Q: What does r²SCAN give for Sc2Ir12P7 [P-6, no. 174]?
A: The states at Fermi level with spin-orbit coupling is 0.43 per eV per atom and the cohesive energy with spin-orbit coupling is 5.81 eV/atom.

Q: What does r²SCAN give for the (110) surface of TaNiGa [F-43m] (ending in half a plane of TaNiGa over TaNiGa)?
A: The tensile surface stress averaged over directions is 1.0 N/m.

Q: What does r²SCAN give for Ni5GeB [P4/mmm, no. 123]?
A: The states at the Fermi level per eV per atom of its element (Ni 3d) is 0.85, the states at the Fermi level per eV per atom of its element (Ge 4s) is 0.10, the states at the Fermi level per eV per atom of its element (Ge 4p) is 0.15 and the states at the Fermi level per eV per atom of its element (B 2p) is 0.26.

Q: What does r2SCAN+DMFT at 600 K with a fixed double counting give for MgMn2B4 [Immm] (double counting: fixed, bands: r2scan, kelvin: 600)?
A: The magnetic ions' share of the states at the poorer edge of the gap by DMFT, taken as 0 if there is no gap or a wide band sets it is 0.00 %.

Q: What does r²SCAN give for Gd5Fe2B6 [R-3m, no. 166]?
A: The magnetic moment is 2.72 μB/atom.

Q: What does r2SCAN+rVV10 give for a-Ba0.34Zr0.08Te0.58O1.66 (remark: a learned potential made the glass; this method failed its lab check; its conductivities tend to be low)?
A: The Allen-Feldman thermal conductivity (600 K) is 0.436 W/(m K).

Q: What does PBEsol+DMFT at 600 K with a fixed double counting, paramagnetic give for Fe2AlB2 MAB phase?
A: The paramagnet's gap by DMFT is 0.0 eV, the mass enhancement by DMFT is 2.37, the electronic heat capacity coefficient γ by DMFT, per formula unit is 28.3 mJ/(mol K²), the largest instantaneous local moment along one axis by DMFT is 1.81 μB and the paramagnet's largest lasting local moment along one axis by DMFT is 0.76 μB.
As measured, it has a band gap of 0 eV (metallic, no gap).

Task: estimate the SevenNet-0 (machine-learned potential) result for Fe7Al [Fm-3m].
Answer: formation energy -0.06 eV/atom

Task: estimate the r²SCAN result for LaFeAl [C2/m, no. 12].
Answer: nearest neighbours (Fe–Fe) 2.46 Å, nearest neighbours (Fe–Al) 2.52 Å and nearest neighbours (La–Fe) 2.78 Å

Q: What does r²SCAN give for Ta3Ge [P42/n]?
A: The highest phonon frequency is 284 cm-1, the mean phonon frequency is 157 cm-1, the Debye temperature of the mean phonon frequency is 302 K, the widest phonon gap is 41 cm-1, the zero point energy is 29.2 meV/atom and the isochoric specific heat at 298 K is 0.153 J/(g K).

Q: What does r²SCAN give for BaSnTeO6 [P312, no. 149] (remark: signs depend on the cell's orientation)?
A: The ions' part of the Pockels coefficient (r41) is 0.20 pm/V and the ions' part of the Pockels coefficient (r22) is 0.25 pm/V.

Task: estimate the HSE06 result for the (11-20) surface of SrLaAg2Ge2 [P-3m1, no. 164] (4.5 Å film) (remark: doubtful).
Answer: density of states within about 0.2 eV of the Fermi level 0.580 states/eV per atom